With r2SCAN+SOC, we obtain for Ta2TiNb3Mo10 [Amm2] an electronic density of states near the Fermi level (within about 0.4 eV) of 0.642 states/eV per atom. With PBEsol, we obtain for CsGeO6Cl [P312] (+1.6% uniaxial strain parallel to [11-20]) (remark: doubtful) a hole effective mass mh* harmonically averaged over directions of 5.372 m₀. Calculations on MgB2Se2S2 [Cm] with r2SCAN+D3(BJ)-ATM (remark: doubtful: it includes the strain energy of another functional's geometry) yield a ΔEf of -0.6 eV/atom. Calculations on Y6Ge2SbS3 [C2/m] with r2SCAN yield a D(EF) of 0.18 per eV per atom. Calculations on LaMgPd4In2 [R-3m] with r2SCAN (remark: metallic, and in good metals electrons carry most of the heat) yield a Pugh's ductility index (B/G) of 3.82, a P-wave velocity VP of 3.86 km/s, a shear wave velocity of 1.70 km/s, a Debye velocity of 1.92 km/s, a Debye temperature (ΘD) of 212 K and a minimum phonon thermal conductivity of 0.56 W/m-K. Calculations on TaVS [P21/c] with r2SCAN yield an interband contribution to ε2 at 0.5 eV of 64, an interband contribution to ε2 at 0.75 eV of 46, an interband contribution to ε2 at 1 eV of 40, an interband contribution to ε2 at 1.25 eV of 32, an interband contribution to ε2 at 1.5 eV of 28 and an interband contribution to ε2 at 2 eV of 25. Calculations on In2Ga2Bi2AsSb [C2] with r2SCAN yield a calculated density of 6.432 g cm⁻³, an average nearest-neighbor distance of 2.634 Å, a lattice parameter along the a axis of 8.933 Å, a unit-cell parameter b of 12.69 Å, a c-axis length of 6.324 Å and a β (conventional cell) of 134.9 degrees. With r2SCAN, we obtain for a HfW2 contact on ZnO(10-10) a γ_int of -0.79 J m⁻². With r2SCAN+rVV10, we obtain for 3R-MoS2 [R3m] (evaluated at temperature T = 300 K) a phononic part of the thermal conductivity for heat flow along the crystallographic a axis of 100 W/m-K, a lattice thermal conductivity along the b axis of 100 W/m-K and a κL,c of 3.0 W/m-K. When MoS2 (P63/mmc) is measured, the thermal conductivity is 80 W/(m K) (in the basal plane, 295 K, time-domain thermoreflectance). When MoS2 (phase not stated) is measured, the thermal conductivity is 4.75 W/(m K) (along c, 298 K, bulk, approximate value). With r2SCAN, we obtain for SrHfTeO6 [P-31c] a band-gap shift per unit pressure of 41.0 meV/GPa, a calculated bandgap volume deformation potential αV of -3.46 eV, a calculated volume deformation potential of the minimum direct band gap of -3.50 eV and a bulk modulus B of 84.3 GPa. With r2SCAN, we obtain for Ti2Mn3Si4 [Cmce] a volume per atom of 13 Å³/atom. Calculations on LaSb2O6 [P-31m] with r2SCAN yield a visible transmittance T_vis at a film thickness of 10 nm of 87 %, a bandwidth of hyperbolic dispersion of 0.66 eV and an average imaginary part of the interband relative permittivity (800–2500 nm) of 0.17.